DFT results

Q: What does r2SCAN+rVV10 give for C12H24CdN10O10 (No. 2)?
A: The gap slope with pressure is -120 meV/GPa, the calculated gap slope with log volume is 1.90 eV, the calculated least direct gap slope with log volume is 1.94 eV and the hydrostatic bulk modulus is 15.8 GPa.

Q: What does r²SCAN give for Gd2MoO6 (C2/c)?
A: The gap slope with pressure is -24.7 meV/GPa, the calculated gap slope with log volume is 2.90 eV, the calculated least direct gap slope with log volume is 2.92 eV, the log moment slope with log volume is 0.02 and the hydrostatic bulk modulus is 117 GPa.

Task: estimate the r²SCAN result for Al2Ge2O7 (No. 14).
Answer: gap slope with pressure 41.6 meV/GPa, calculated gap slope with log volume -5.36 eV, calculated least direct gap slope with log volume -5.25 eV and hydrostatic bulk modulus 129 GPa

Task: estimate the r2SCAN+rVV10 result for BaPt(CN)4·4H2O (No. 15).
Answer: gap slope with pressure -256 meV/GPa, calculated gap slope with log volume 7.27 eV, calculated least direct gap slope with log volume 7.27 eV and hydrostatic bulk modulus 28.4 GPa

Q: What does r2SCAN+rVV10 give for C8H6CdCl2N4 (No. 63)?
A: The gap slope with pressure is -79.8 meV/GPa, the calculated gap slope with log volume is 1.82 eV, the calculated least direct gap slope with log volume is 1.82 eV and the hydrostatic bulk modulus is 22.8 GPa.

Q: What does r2SCAN+rVV10 give for In4AsP3 (No. 215)?
A: The gap slope with pressure is 82.6 meV/GPa, the calculated gap slope with log volume is -5.61 eV, the calculated least direct gap slope with log volume is -5.61 eV and the hydrostatic bulk modulus is 68.0 GPa.

Q: What does r²SCAN give for LaBiO2Te (No. 107)?
A: The gap slope with pressure is 75.0 meV/GPa, the calculated gap slope with log volume is -5.30 eV, the calculated least direct gap slope with log volume is -5.43 eV and the hydrostatic bulk modulus is 70.6 GPa.

Task: estimate the r²SCAN result for Rb4GeO4 (No. 14).
Answer: gap slope with pressure 165 meV/GPa, calculated gap slope with log volume -4.69 eV, calculated least direct gap slope with log volume -4.60 eV and hydrostatic bulk modulus 28.5 GPa

Q: What does r2SCAN+rVV10 give for C10H14Cd2Cl4CuN4O8 (No. 2)?
A: The gap slope with pressure is -75.7 meV/GPa, the calculated gap slope with log volume is 1.34 eV, the calculated least direct gap slope with log volume is 1.33 eV and the hydrostatic bulk modulus is 17.7 GPa.

Q: What does r2SCAN+rVV10 give for Ba2Cu2ZrSe5 (No. 12)?
A: The gap slope with pressure is -38.9 meV/GPa, the calculated gap slope with log volume is 2.07 eV, the calculated least direct gap slope with log volume is 1.55 eV and the hydrostatic bulk modulus is 53.3 GPa.

Task: estimate the r2SCAN+rVV10 result for RbCeSe2 (No. 166).
Answer: gap slope with pressure -13.3 meV/GPa, calculated gap slope with log volume 0.49 eV, calculated least direct gap slope with log volume 0.49 eV, log moment slope with log volume 0.09 and hydrostatic bulk modulus 36.8 GPa

Q: What does r²SCAN give for Sr2PtHfO6 (No. 12)?
A: The gap slope with pressure is 20.9 meV/GPa, the calculated gap slope with log volume is -3.78 eV, the calculated least direct gap slope with log volume is -4.09 eV and the hydrostatic bulk modulus is 181 GPa.

Task: estimate the r²SCAN result for ZrV2Se4 (Cm).
Answer: gap slope with pressure -19.0 meV/GPa, calculated gap slope with log volume 1.22 eV, calculated least direct gap slope with log volume 0.91 eV, log moment slope with log volume 0.44 and hydrostatic bulk modulus 64.5 GPa

Task: estimate the r2SCAN+rVV10 result for K2CuVSe4 (No. 70).
Answer: gap slope with pressure -4.5 meV/GPa, calculated gap slope with log volume 0.10 eV, calculated least direct gap slope with log volume 0.04 eV and hydrostatic bulk modulus 22.7 GPa

Q: What does r²SCAN give for MgIn2N2 (R-3m)?
A: The gap slope with pressure is 43.5 meV/GPa, the calculated gap slope with log volume is -4.99 eV, the calculated least direct gap slope with log volume is -5.48 eV and the hydrostatic bulk modulus is 115 GPa.

Task: estimate the r²SCAN result for Y2GeO5 (No. 62).
Answer: gap slope with pressure 39.7 meV/GPa, calculated gap slope with log volume -6.01 eV, calculated least direct gap slope with log volume -6.44 eV and hydrostatic bulk modulus 151 GPa

Q: What does r2SCAN+rVV10 give for MgHg3Te4 (No. 215)?
A: The gap slope with pressure is 73.8 meV/GPa, the calculated gap slope with log volume is -3.09 eV, the calculated least direct gap slope with log volume is -3.09 eV and the hydrostatic bulk modulus is 41.8 GPa.

Task: estimate the r2SCAN+rVV10 result for K3TaSe4 (Pnma).
Answer: gap slope with pressure -25.0 meV/GPa, calculated gap slope with log volume 0.48 eV, calculated least direct gap slope with log volume 0.44 eV and hydrostatic bulk modulus 19.0 GPa

Task: estimate the r2SCAN+U result for Tl2CoF4 (No. 12).
Answer: gap slope with pressure 5.3 meV/GPa, calculated gap slope with log volume -0.22 eV, calculated least direct gap slope with log volume -0.40 eV, log moment slope with log volume 0.02 and hydrostatic bulk modulus 42.0 GPa

Measurements on SiO2 (P41212) find a bulk modulus of 16.4 GPa (Hill average of Brillouin-scattering elastic constants).
Task: estimate the r²SCAN result for low cristobalite (SiO2).
Answer: gap slope with pressure 139 meV/GPa, calculated gap slope with log volume -2.06 eV, calculated least direct gap slope with log volume -2.06 eV and hydrostatic bulk modulus 14.8 GPa

Q: What does r²SCAN give for RbNa5Be8O11 (No. 2)?
A: The gap slope with pressure is 79.4 meV/GPa, the calculated gap slope with log volume is -5.26 eV and the hydrostatic bulk modulus is 66.2 GPa.

Q: What does r²SCAN give for Ba4RhIr2O10 (Cmc21)?
A: The gap slope with pressure is 3.1 meV/GPa, the calculated gap slope with log volume is -0.33 eV, the calculated least direct gap slope with log volume is -0.82 eV, the log moment slope with log volume is 0.43 and the hydrostatic bulk modulus is 105 GPa.

Task: estimate the r2SCAN+rVV10 result for C10H12N4O (No. 13).
Answer: gap slope with pressure -153 meV/GPa, calculated gap slope with log volume 1.93 eV, calculated least direct gap slope with log volume 1.74 eV and hydrostatic bulk modulus 12.6 GPa

Q: What does r2SCAN+U give for Mn3OF5 (No. 12)?
A: The gap slope with pressure is -0.3 meV/GPa, the calculated gap slope with log volume is 0.04 eV, the calculated least direct gap slope with log volume is -0.56 eV, the log moment slope with log volume is 0.13 and the hydrostatic bulk modulus is 109 GPa.

Task: estimate the r2SCAN+rVV10 result for TaS4 (No. 15).
Answer: gap slope with pressure -182 meV/GPa, calculated gap slope with log volume 3.23 eV, calculated least direct gap slope with log volume 3.05 eV and hydrostatic bulk modulus 17.8 GPa

Experimentally, PbTe (Fm-3m) has a pressure slope of the gap of -70 meV/GPa and a bulk modulus of 39.8 GPa.
Q: What does r2SCAN+rVV10 give for rock salt PbTe?
A: The gap slope with pressure is -48.5 meV/GPa, the calculated gap slope with log volume is 2.17 eV, the calculated least direct gap slope with log volume is 2.17 eV and the hydrostatic bulk modulus is 44.7 GPa.

Task: estimate the r2SCAN+U result for LiFeP3O9 (No. 19).
Answer: gap slope with pressure -21.5 meV/GPa, calculated gap slope with log volume 1.65 eV, calculated least direct gap slope with log volume 1.58 eV, log moment slope with log volume 0.00 and hydrostatic bulk modulus 76.7 GPa

Task: estimate the r2SCAN+rVV10 result for Cu2(OH)3Cl (P21/m).
Answer: gap slope with pressure 24.7 meV/GPa, calculated gap slope with log volume -1.16 eV, calculated least direct gap slope with log volume -0.26 eV, log moment slope with log volume -0.04 and hydrostatic bulk modulus 47.2 GPa

Q: What does r2SCAN+rVV10 give for C8H3BrO4Zn (P21/c)?
A: The gap slope with pressure is -172 meV/GPa, the calculated gap slope with log volume is 2.47 eV, the calculated least direct gap slope with log volume is 2.15 eV and the hydrostatic bulk modulus is 14.4 GPa.

Q: What does r2SCAN+rVV10 give for MgCr2S4 (No. 164)?
A: The gap slope with pressure is -90.9 meV/GPa, the calculated gap slope with log volume is 4.32 eV, the calculated least direct gap slope with log volume is 1.06 eV, the log moment slope with log volume is 0.13 and the hydrostatic bulk modulus is 47.5 GPa.

Task: estimate the r²SCAN result for Ti2Pt2GaSb (No. 122).
Answer: gap slope with pressure 5.7 meV/GPa, calculated gap slope with log volume -0.87 eV, calculated least direct gap slope with log volume -0.87 eV and hydrostatic bulk modulus 152 GPa

Task: estimate the r2SCAN+rVV10 result for C7H7N2NdO8 (No. 2) (remark: 4f levels left out).
Answer: gap slope with pressure 27.1 meV/GPa, calculated gap slope with log volume -0.72 eV, calculated least direct gap slope with log volume -0.74 eV and hydrostatic bulk modulus 26.7 GPa